composition	unit cell volume (experimental)
LuH5Se2O8 (P212121, Z = 4, 293 K, diffraction)	719.7 Å³, or 11.24 Å³ per atom
LiHg (CsCl type, Pm-3m, 2 atoms per cell)	35.51 Å³, or 17.76 Å³ per atom